r2SCAN gives CeThTiN4 (Cmcm) an energy above the convex hull of 34 meV per atom, a cohesion energy of 6.53 eV atom⁻¹, a calculated density of 8.35 g/cm^3 and a formation energy per atom including spin-orbit coupling of -1.713 eV atom⁻¹. r2SCAN gives intermetallic TaMnIrNi (Pmmm, orthorhombic) a lowest optical phonon frequency at Γ (imaginary shown as negative) of 136.5 1/cm. HSE06 gives K3P (potassium phosphide) (P63/mmc, hexagonal) a theoretical electronic band gap of 0.89 eV. r2SCAN+rVV10 gives C20H40Ag2N2O6S8 (P-1, triclinic) an average Bader charge of Ag of 0.44 e, an average Bader charge of C of -0.07 e, an average Bader charge of O of -0.59 e, an average Bader charge of N of 0.86 e, an average Bader charge of H of 0.06 e and an average Bader charge of S of -0.03 e. r2SCAN gives rubidium platinum silicide (RbPtSi) (Cmce, orthorhombic) a Drude plasma frequency of 3.18 eV, an rms Fermi velocity ⟨v_F²⟩^(1/2) of 7.19 ×10⁵ m/s, a ρλ of 36.1 ×10⁻¹⁶ Ω m², a smallest principal plasma frequency of 0.49 eV, a ħω_p (max) of 3.94 eV and a ρλ along the most favorable axis of 23.7 ×10⁻¹⁶ Ω m². vdW-DF2 gives In replacing Hg (In_Hg) (next to 1 Se and 3 Te) in CdHg3SeTe3 (Amm2, orthorhombic) (1 in 12) (remark: doubtful: it includes the strain energy of another functional's geometry) a substitution energy E_sub of -0.52 eV. PET-OMat-S+D3(BJ) (machine-learned potential) gives sodium aluminum silicide (NaAlSi) (P63/mmc, hexagonal) (remark: without LO-TO splitting) a maximum zone-center phonon frequency (no LO-TO splitting) of 468 1/cm. HSE06 with spin–orbit coupling predicts that strontium tin phosphide (SrSnP) (P4/nmm, tetragonal) has a number density of carriers of each sign without doping at 300 K of 3.4e+21 cm⁻³, a number density of carriers of each sign without doping at 600 K of 3.4e+21 cm⁻³ and a number density of carriers of each sign without doping at 900 K of 3.4e+21 cm⁻³. In the lab, GaAl2N3 (alloy, P63mc) shows a refractive index of 2.176 (film, in the basal plane, prism coupling at 632.8 nm). r2SCAN predicts that gallium aluminum nitride (GaAl2N3) (Cc, monoclinic) has a refractive index for light polarized along the b axis of 2.146. AM05 predicts that intermetallic TiCo6Al5 (Cmmm, orthorhombic) (remark: doubtful: it includes the strain energy of another functional's geometry) has an enthalpy of formation of -0.63 eV atom⁻¹. r2SCAN gives intermetallic Y2Au6Al (P-3m1, trigonal) a stiffness matrix element C11 of 137 GPa, a stiffness matrix element C12 of 87.2 GPa, a stiffness matrix element C13 of 114 GPa, a stiffness matrix element C33 of 133 GPa, a stiffness matrix element C44 of 27.6 GPa and a stiffness matrix element C14 of 10.7 GPa. r2SCAN predicts that CsRbBr2Cl4 (R-3m, rhombohedral) (2 + 2 superlattice) has a mean atomic volume of 32.1 Å³/atom. r2SCAN predicts that intermetallic V3Cr2Fe (P4/mmm, tetragonal) has a bulk modulus B of 133 GPa. PBEsol with spin–orbit coupling gives scandium tin carbide (Sc3SnC) (Pm-3m, cubic) a ħω_ph at 50% of cumulative ρ(77 K) of 23 meV. EAM (force field) gives intermetallic Ta3Cu2 (I4/mmm, tetragonal) (at 4 GPa) a lowest optical phonon frequency at Γ (imaginary shown as negative) of 89.22 1/cm. r2SCAN predicts that intermetallic Sc6ZnAl5 (Cmmm, orthorhombic) has a shear modulus μ of 46.7 GPa, a Young modulus of 118 GPa, a Poisson's ratio ν of 0.26, a calculated density of 3.41 g/cm^3, a bulk modulus of elasticity of 82.4 GPa and an A^U of 5.9. HSE06+BSE predicts that In3AuO6 (P-1) (at 2 GPa) has a binding energy E_bind of the lowest momentum-direct exciton of 0.932 eV. r2SCAN gives RhSbTe (P213, cubic) a high-frequency relative permittivity of 23.2, an ionic contribution to the dielectric constant of 6.31, an index of refraction (n) of 4.81, a birefringence magnitude of 0.000, a sub-gap reflectivity R of 0.430 and an electronic polarisability of 14.1 Å³ per formula unit. r2SCAN+rVV10 with HSE06 band edges gives a Te-on-As antisite defect (Te_As) in As2TeSe2 (C2/m, monoclinic) (site 4i at 0.12 0 0.43) (remark: The perfect crystal gains by a distortion that a defect or a carrier set off in another calculation, so it is probably unstable at 0 K, and these numbers are for the undistorted form) an E_ZPL (electron capture, initial charge 0) of 0.55 eV, a Franck–Condon shift for electron capture at charge 0 of 0.48 eV, a ⟨ħω⟩ (e⁻ capture, initial q = 0) of 14 meV, a lower bound on the Huang–Rhys factor S for electron capture in charge state 0 of 34.1 and a classical barrier height Eb for radiationless electron capture at defect charge 0 of 0.00 eV. r2SCAN+U gives Co3(P2O7)2 (P-1, triclinic) an enthalpy of formation of -1.99 eV atom⁻¹. HSE06 predicts that C15H18F2O4 (P21) has a theoretical electronic band gap of 5.64 eV. r2SCAN gives intermetallic AgGa4Bi (C2/m, monoclinic) a real permittivity ε′ at 633 nm of -20 and an imaginary part of the dielectric function at 633 nm of 37. r2SCAN predicts that rubidium silver sulfide (RbAg3S2) (C2/m, monoclinic) has an energy above the convex hull of 9 meV per atom, a cohesion energy of 3.04 eV atom⁻¹ and a calculated density of 5.64 g/cm^3. r2SCAN+rVV10 shifted to the HSE06 gap predicts that C14H40Si6 (P-1) has a refractive index n (λ → ∞) of 1.64, a high-frequency relative permittivity of 2.71, a n at 589 nm of 1.66, a static electronic birefringence of 0.014, a Δn at 589 nm of 0.015 and an Abbe value of 48. r2SCAN gives samarium cobalt hydride (SmCoH6) (R-3m, rhombohedral) an electric field gradient Vzz at Co of -1.28 ×10²¹ V/m², a Co quadrupolar asymmetry parameter ηQ of 0.00, a magnitude of the Co quadrupole coupling constant of 13.0 MHz, a highest NQR transition frequency for Co of 2.79 MHz, an electric field gradient Vzz at H of 1.09 ×10²¹ V/m² and a H quadrupolar asymmetry parameter ηQ of 0.37. PBEsol predicts that Cd3SnSeTe3 (R3m, rhombohedral) has a mean atomic volume of 26.7 Å³/atom. r2SCAN with spin–orbit coupling predicts that intermetallic Hf2Mn3Al (P63/mmc, hexagonal) has a MAE per unit volume of 2.51 MJ/m³ and a magnetocrystalline anisotropy energy of 0.51 meV per magnetic atom. r2SCAN gives Pd4Cu5Ge (P-1) a distance between the nearest palladium and germanium atoms of 2.48 Å and a shortest Cu–Cu distance of 2.56 Å. Measurements on BiSeI (Pnma) find a formation enthalpy of -102.4 kJ/mol (powder, 298 K, EMF with an ionic-liquid electrolyte). MS2 predicts that BiSeI (bismuth selenoiodide) (Pnma, orthorhombic) has an enthalpy of formation of -0.40 eV atom⁻¹. r2SCAN shifted to the HSE06 gap predicts that Pb2Eu2O7 pyrochlore has a refractive index n (λ → ∞) of 2.20, a high-frequency relative permittivity of 4.82, a n at 589 nm of 2.34, an energy at which direct absorption first reaches 1 per micrometre of 2.45 eV, a theoretical absorption onset relative to the band gap of 0.22 eV and an energy at which direct absorption first reaches 10 per micrometre of 3.55 eV. r2SCAN predicts that KTlCdF4 (I4mm) has a theoretical smallest direct gap including spin–orbit coupling (SOC) of 4.11 eV. HSE06 gives C17H15BrN2O2 (P-1, triclinic) a theoretical electronic band gap of 3.76 eV.